Calculated properties

With r2SCAN+rVV10 shifted to the HSE06 gap, we obtain for GeAs2Se4 [R-3m] a refractive index at long wavelengths of 5.79, an electronic permittivity of 33.6, a refractive index at 589 nm of 6.17, a birefringence at long wavelengths of 0.567, a birefringence at 589 nm of 2.682 and an onset of direct absorption at 1 per μm of 0.92 eV.
Calculations on Ag3VSSe3 [R3m] with r2SCAN yield a lowest optical phonon at the zone centre (negative if imaginary) of 32.33 cm⁻¹.
Calculations on Zr3Fe2Pd2As4 [Pm] with r2SCAN yield a formation energy of -0.79 eV per atom.
With r2SCAN+rVV10, we obtain for a film of gold(001) on lanthanum oxyorthosilicate (100) a spacing of 2.46 Å.
Calculations on V4N3 [R-3m] (keeping the Ti4N3 lattice) with r2SCAN yield a mean distance to the nearest neighbour of 2.049 Å and a mean distance from the V site to its first shell of neighbours of 2.088 Å.
With r2SCAN, we obtain for CePtAl [Pnma] an interband ε2 (3 eV) of 11 and an interband ε2 (5 eV) of 8.9.
With r2SCAN, we obtain for ZrTiCo2Sb2 [Pm] an electrons per atom (filled shells, Sb 5s) of 1.5, a band centre from the valence band top (filled shells, Sb 5s) of -9.88 eV, an electrons per atom (filled shells, Sb 5p) of 3.7 and a band centre from the valence band top (filled shells, Sb 5p) of -3.37 eV.
Measurements on C6H6BiCl4N3 (P-1) find a volume of 15.19 Å³/atom (200 K, diffraction). With r2SCAN+rVV10, we obtain for C6H6BiCl4N3 [P-1] a volume of 14.5 Å³ per atom.
Calculations on Nb4Mo [I4/m] with r2SCAN yield an elastic constant (C16) of -21.0 GPa.
Calculations on interstitial H in InAl3As4 [P-43m] (defect formation energy minimized over growth conditions) with r2SCAN with HSE06 band edges yield a formation energy with Fermi level at valence band top (charge +1) of 1.12 eV and a formation energy with Fermi level at valence band top (charge -1) of 3.06 eV.
With rSCAN, we obtain for Pt2P3N [P21] (remark: doubtful: it includes the strain energy of another functional's geometry) a formation energy of -0.44 eV per atom.
With r2SCAN+rVV10 shifted to the HSE06 gap, we obtain for LiPaBr5 [C2/c] an onset of direct absorption at 1 per μm of 4.53 eV, a calculated onset above band gap of 1.26 eV, an onset of direct absorption at 10 per μm of 5.58 eV, a direct absorption at 589 nm of 0.00 per μm and an efficiency of an ideal solar cell 0.5 μm thick by direct absorption of 0.2 %.
With r2SCAN, we obtain for β-Cu2V2O7 [C2/c] (T = 300 K) a median speed (heat carriers) of 2.4 km/s.
Calculations on Ce2PtGa [Amm2] with r2SCAN yield a resistivity times mean free path along worst axis of 31.8 ×10⁻¹⁶ Ω m².
With r2SCAN, we obtain for EuAu2Ge2 [I4/mmm] a log moment slope with log volume of 0.04 and a hydrostatic bulk modulus of 82.8 GPa.
With r2SCAN+rVV10, we obtain for GdO(NO3) [Aem2] a largest spin moment within a sphere of 6.84 μB, a mean spin splitting in the top 1 eV of filled states of 0.008 eV and a mean spin splitting in the bottom 1 eV of empty states of 0.004 eV.